First-principles data

rhombohedral Sr<sub>2</sub>NF [R3m] by r2SCAN shifted to the HSE06 gap -> ordinary index n<sub>o</sub> at 589 nm (E ⊥ c) 2.27, refractive index n<sub>c</sub> at 589 nm 2.16
CaAuSi [P4/nmm] by HSE06 -> near-Fermi-level density of states (DOS, window half-width ≈ 0.2 eV) 0.424 states/eV per atom
film of titanium monoselenide on 3C-SiC (110) by r²SCAN -> interface energy 2.53 J m⁻²
monoclinic Ni<sub>5</sub>Pt<sub>2</sub>Cu<sub>2</sub> [C2/m] by r²SCAN -> plasma frequency 4.86 eV, root-mean-square Fermi velocity 3.41 ×10⁵ m/s, electrical resistivity times electron MFP 10.2 ×10⁻¹⁶ Ω m², ħω_p,min 4.44 eV, maximum Drude plasma frequency 5.30 eV, resistivity × MFP along the best axis 8.59 ×10⁻¹⁶ Ω m²
tetragonal LaOBr [P4/nmm] by HSE06 (remark: doubtful: it relaxed to a cell whose proportions differ from the given one's by over 8%) -> lowest zone-centre optic mode frequency (negative when imaginary) 74.44 1/cm
orthorhombic Sr<sub>2</sub>ZnS<sub>3</sub> [Pnma], Zn antisite on the S site, site 4c at 0.01 0.25 0.4, in the growth that favours it most by r2SCAN with HSE06 band edges -> energy of formation for net charge -4 with the electron chemical potential at the VBM 15.74 eV
PdAg4Au3 [C2/m] by r²SCAN -> maximum ρλ over the transport axes 11.8 ×10⁻¹⁶ Ω m²
vanadium (110)/lithium tantalate (11−20) by r2SCAN+rVV10 -> interlayer distance at the interface 1.28 angstrom
chalcopyrite CuAlSe<sub>2</sub> [I-42d], electrons in the conduction band by HSE06 + SOC -> 900 K Seebeck coefficient when doped to 1e+18 carriers per cubic centimeter -410 μV/K, 900 K Seebeck coefficient when doped to 1e+19 carriers per cubic centimeter -221 μV/K, 900 K Seebeck coefficient when doped to 1e+20 carriers per cubic centimeter -95 μV/K
trigonal CaYCu<sub>2</sub>Si<sub>2</sub> [P-3m1] by r²SCAN -> plasma frequency 3.86 eV, root-mean-square Fermi velocity 6.75 ×10⁵ m/s, electrical resistivity times electron MFP 23.4 ×10⁻¹⁶ Ω m², ħω_p,min 0.66 eV, maximum Drude plasma frequency 4.70 eV, resistivity × MFP along the best axis 15.7 ×10⁻¹⁶ Ω m²
BaCa4Cu2N4 [P4/ncc] by r2SCAN shifted to the HSE06 gap -> calculated offset of the absorption onset above the band gap 0.36 eV, photon energy at which the direct absorption coefficient reaches 10 μm⁻¹ 2.42 eV, direct contribution to the absorption coefficient at 589 nm 3.8 per μm, ideal solar cell efficiency η (thickness L = 0.5 μm, direct absorption) 23.4 %
monoclinic CsRbCuF<sub>6</sub> [C2] by r2SCAN shifted to the HSE06 gap -> calculated offset of the absorption onset above the band gap 0.01 eV, photon energy at which the direct absorption coefficient reaches 10 μm⁻¹ 3.55 eV, direct contribution to the absorption coefficient at 589 nm 9.3 per μm, ideal solar cell efficiency η (thickness L = 0.5 μm, direct absorption) 9.0 %
melt-quenched amorphous SiNOH (atomic ratio Si:N:O:H = 55:8:6:31, ρ = 1.809 g/cm³) by r2SCAN with HSE06's shift (remark: a learned potential made the glass; this method failed a lab check: refractive index) -> RI at 633 nm 2.752
triclinic C<sub>18</sub>H<sub>10</sub>Cl<sub>2</sub>O<sub>2</sub>S<sub>2</sub> [P-1], at 3 GPa by GW (G0W0 from HSE06) -> calculated electronic band gap 2.86 eV [measured: C18H10Cl2O2S2 (P-1) at ambient pressure: optical gap = 2.08 eV (295 K, optical spectroscopy)]
rhombohedral TlScTe<sub>2</sub> [R-3m] by r2SCAN+rVV10 -> E_above_hull 0.0 meV per atom, E<sub>coh</sub> 3.97 eV atom⁻¹, mass density 6.73 g/cm³, formation energy with SOC -1.040 eV atom⁻¹
cubic ZrNi<sub>4</sub>Zn [F-43m] by r²SCAN -> α<sub>V</sub>/3 at 300 K 10.6 ppm/°C, mean coefficient of linear thermal expansion from 300 to 1000 K 11.3 ppm/°C, fully quasi-harmonic thermal expansion coefficient at 300 K 11.2 ppm/°C, electronic thermal expansion coefficient α<sub>el</sub> 0.1 ppm/°C, Gruneisen constant at 300 K 1.88, isochoric temperature derivative of pressure at 300 K 5.8 MPa/K
monoclinic ZrPtS<sub>4</sub> [Cm] by r2SCAN+D3(BJ) -> lowest zone-centre optic mode frequency (negative when imaginary) 75.00 1/cm
monoclinic Al<sub>4</sub>SiGe<sub>3</sub>P<sub>4</sub> [Cm] by AK13 -> orientationally averaged effective hole mass (harmonic average) 0.275 m0
orthorhombic LuPa<sub>2</sub>O<sub>6</sub> [Immm] by r²SCAN -> N_5d(E<sub>F</sub>) of Lu in states/(eV·Lu atom) 0.049, N_4f(E<sub>F</sub>) of Lu in states/(eV·Lu atom) 0.001, N_6d(E<sub>F</sub>) of Pa in states/(eV·Pa atom) 0.062, N_5f(E<sub>F</sub>) of Pa in states/(eV·Pa atom) 1.35, N_2p(E<sub>F</sub>) of O in states/(eV·O atom) 0.017
cubic PtZn<sub>4</sub> [Im-3m] by r²SCAN -> main component V<sub>zz</sub> of the EFG tensor at Pt 0.00 ×10²¹ V/m², main component V<sub>zz</sub> of the EFG tensor at Zn -16.0 ×10²¹ V/m², EFG asymmetry parameter η at the Zn site 0.00, magnitude of C<sub>Q</sub>(Zn) 47.2 MHz, highest NQR transition frequency for Zn 14.2 MHz
LaBiO2 [P-1] by r2SCAN+rVV10 -> atomic volume 20.0 Å³/atom
amorphous Hf2Si2O5N2, S on O's site, mean over sites by r²SCAN (remark: the same calculation in HSE06 failed its lab check in oxides; a learned potential made the glass) -> double donor level (2+/+) above E<sub>v</sub> 0.80 eV, donor level (+/0) above E<sub>v</sub> 0.16 eV, acceptor level (0/−) above E<sub>v</sub> 3.14 eV, transition level (2+/0) above E<sub>v</sub> 0.48 eV
LuMnO3 [P63cm] by r2SCAN+D3 -> lattice parameter a 5.988 angstrom, length of lattice vector c 11.372 angstrom [measured: a = 6.045, c = 11.394 Å]
K2Cd3Te4 [Pnma] by r2SCAN+rVV10 shifted to the HSE06 gap -> refractive index in the long-wavelength limit 2.47, high-frequency dielectric constant 6.12, real part of the complex refractive index at 589 nm 2.73, Δn (long-wavelength limit) 0.117, Δn at 589 nm 0.154, photon energy at which the direct absorption coefficient reaches 1 μm⁻¹ 2.43 eV